Simulation summary

| formula | space group | system | theory | result | experiment |
|---|---|---|---|---|---|
| rhombohedral In4Pt4Li | R-3m | - | r2SCAN, from the optical spectrum | plasma energy of the free electrons 5.49 eV | - |
| tetragonal ordered Hf0.25Zr0.25Ti0.5N | I-4m2 | - | LDA | calculated band gap 0.00 eV | - |
| trigonal IrLiRb2I6 | P-3m1 | - | r2SCAN+rVV10 | density 5.07 g/cm³; energy above competing phases 39 meV/atom; cohesive energy 2.97 eV/atom | - |
| TaNbS | P4/nmm | - | optB86b-vdW | density 10.08 g/cm³; energy above competing phases 6 meV/atom; states at Fermi level 0.60 per eV per atom | - |
| rhombohedral Sr2RaTeO6 | R3 | - | r2SCAN | density 6.57 g/cm³; cohesive energy 4.94 eV/atom | - |
| alpha-titanium | P6_3/mmc | external pressure of 15 GPa | PBE | lowest optical phonon at the zone centre (negative if imaginary) 120.9 cm⁻¹ | - |
| W2Mo2S3Se5 | Cm | +2% biaxial strain in the (100) plane | r2SCAN+D3(BJ) | lattice constant a 26.02 Å; lattice constant b 3.315 Å; lattice constant c 5.742 Å; density 7.222 g/cm³; mean distance to the nearest neighbour 2.470 Å; shortest distance from S to its first shell of neighbours 2.416 Å | - |
| rhombohedral Hg4Ca3Te | R-3m | - | r2SCAN | net moment 0.00 μB/atom | - |
| Tl4CaO3 | R3m | - | r2SCAN+rVV10 | volume 20.3 Å³/atom | - |
| trigonal In3N2As | P3m1 | - | PBEsol | calculated band gap 0.00 eV | - |
| cubic GaIrW | F-43m | - | r2SCAN+rVV10 | density 14.50 g/cm³; energy above competing phases 135 meV/atom; cohesive energy 6.56 eV/atom | - |
| hexagonal SnCu2Li | P6_3/mmc | - | r2SCAN, from the optical spectrum | plasma energy of the free electrons 6.15 eV | - |
| trigonal Sn3Ca5Sr | P3m1 | - | PBE | calculated band gap 0.55 eV | - |
| triclinic Sn2NaKO3 | P1 | - | PBEsol | density 4.14 g/cm³ | - |
| tetragonal Ga2CaTe4 | P-42m | - | HSE06 | calculated least direct gap 1.46 eV | - |
| rhombohedral NaNCO | R3m | - | PBE | hole mass (harmonic mean over directions) 2.399 m_e | - |
| tetragonal Ca4NaHO4 | I4/m | - | r2SCAN+rVV10 | calculated least direct gap 4.86 eV | - |
| tetragonal zinc selenocyanate | P4_12_12 | - | r2SCAN | electronic permittivity 3.03; lowest optical vibration at Γ -9 cm⁻¹; highest vibration at Γ, with the longitudinal shift 2211 cm⁻¹ | - |
| hexagonal InPtY | P-62m | compare: mixture | PBEsol against the same mixture | energy in PBEsol above the mixture of its competing phases -73 meV per atom | - |
| trigonal AlGa5P6 | P3m1 | - | HSE06@PBE | calculated band gap 2.14 eV | - |
| monoclinic Zr3ScS6 | C2/m | - | r2SCAN | share of sunlight that a flat surface absorbs 59 %; transmittance of daylight through a film 200 nm thick 2 % | - |
| rhombohedral TlCs2SbI6 | R-3 | - | r2SCAN+rVV10 | volume 47.2 Å³/atom | - |
| orthorhombic TcSc | Pmma | - | r2SCAN | density 6.92 g/cm³; cohesive energy 5.17 eV/atom; states at Fermi level 1.21 per eV per atom | - |
| LaSc2S4 | Cmcm | - | r2SCAN+rVV10 | volume 21.0 Å³/atom | - |
| hexagonal Hg2Y | P6/mmm | - | MS2 | volume 23.4 Å³/atom | volume = 23.23 Å³/atom (diffraction) |
| ilmenite-type magnesium metagermanate | - | - | AFQMC on cohesion (with the RPA's size correction) | cohesive energy by AFQMC 5.17 eV per atom; share of the cohesive energy that comes from correlation 38 % | - |
| cubic Pd3CaS4 | Pm-3n | - | r2SCAN | energy of formation -0.93 eV/atom | - |
| orthorhombic SnSrS3 | Pnma | - | r2SCAN+rVV10 | density-of-states mass of the electrons 1.26 mₑ; electron mass in the lightest direction 0.32 mₑ; electron mass in the heaviest direction 1.52 mₑ; electrons' distance to the next band at their edge 0.24 eV; density-of-states mass of the holes 3.15 mₑ; hole mass in the lightest direction 0.65 mₑ | - |
| trigonal HfSiC2 | P3m1 | strained +1.5% in shear between [1-100] and [0001] | PET-OMat-S (machine-learned potential) | energy relative to the unstrained cell 0.229 meV/atom; shear stress 0.315 GPa | - |
| monoclinic TaNa3Cl2F6 | P2_1 | (113) surface plane | r2SCAN+rVV10 | surface energy 0.34 J/m2 | - |
| monoclinic Zr4Li6S11 | C2/m | - | r2SCAN | volume 18.8 Å³/atom | - |
| Li4Ba3Sn2N6 | C2/m | - | r2SCANh | calculated least direct gap 2.70 eV; calculated band gap with spin-orbit coupling 2.65 eV; density 5.39 g/cm³; energy above competing phases 67 meV/atom | - |